r²SCAN+rVV10 gives Li2Mn(OH)6 in P1 (remark: the magnetic order is undecided) a net moment of 0.20 μB per atom. DFT (r2SCAN) predicts that technetium mononitride in P6₃/mmc has a density of 9.71 g/cm³, an energy above competing phases of 179 meV/atom and a states at Fermi level of 0.63 per eV per atom. DFT (r2SCAN) predicts that manganese metagermanate in Pm3̄m has a net moment of 0.00 μB per atom. DFT (r2SCAN) predicts that rhenium in R3̄m has a density of 21.03 g/cm³, a cohesive energy of 7.53 eV/atom and a states at Fermi level of 0.619 per eV per atom. As measured, Re (P63/mmc) has a cohesive energy of 774 kJ/mol (sublimation enthalpy at 298 K). As measured, Re (hexagonal close-packed, P63/mmc) has a density of 21.04 g/cm³. DFT (PBE) gives YB₃C₃ in Pmma a density of 3.48 g/cm³, an energy above competing phases of 168 meV/atom, a cohesive energy of 6.85 eV/atom and a states at Fermi level of 0.14 per eV per atom. DFT (PBEsol) predicts that ZrHf₂C₃ in Immm has a bulk modulus of 249 GPa. MEAM (force field) predicts that B2 PdCu in Pm3̄m (biaxial ε∥ = -2.4%, (001) plane) has a lowest optical phonon at the zone centre (negative if imaginary) of 168.9 cm⁻¹. LAK gives magnesia in Fm3̄m (+1.6% uniaxial deformation along [001]) a volume of 9.4 Å³ per atom. In experiments on unstrained MgO (Fm-3m), the volume is 9.35 Å³/atom (300 K, diffraction). DFT (PBEsol) predicts that calcium subnitride in P3̄m1 (wavelength: 633, thickness: 200) has a least plasma energy over polarisations of 0.99 eV, a width of the clear window above the lowest plasmon of 0.37 eV, a reflectance at 633 nm of 20 %, a plasmonic quality −ε1/ε2 at 633 nm of 0.00, a lightness L* of 55 and a redness a* of 1. DD-RSH-CAM, with the vacuum from r²SCAN+rVV10 gives the (0001) Ca₂HgBr₆ surface in R3̄ (against: CdTe) a surface ionisation energy by DD-RSH-CAM of 8.87 eV and a surface electron affinity by DD-RSH-CAM of 3.99 eV. DFT (r2SCAN) predicts that LaLu₅Os₂Rh₂ in P4/mmm has an energy of formation of -0.56 eV per atom. r²SCAN+rVV10 predicts that K2AgIn3Se6 in C2/c has a volume of 29.9 Å³ per atom. Measurements on it find a volume of 29.69 Å³/atom (293 K, diffraction). hybrid DFT (HSE06) gives Mg2GeO4 in Pnma a computed least direct gap of 5.51 eV. As measured, Mg2GeO4 (spinel, Fd-3m) has an optical gap of 5.1 eV (film, spectroscopic ellipsometry). r²SCAN+D4 gives LaAcBiI₅ in C2/m an energy of formation of -1.58 eV per atom. DFT (r2SCAN) gives Gd₄Ga₂O in I4/mmm a shear modulus of 40.9 GPa and a Young's modulus of 103 GPa. r²SCAN+rVV10 gives Yb₃Au₂Te₄ in F4̄3m a volume of 27.8 Å³ per atom.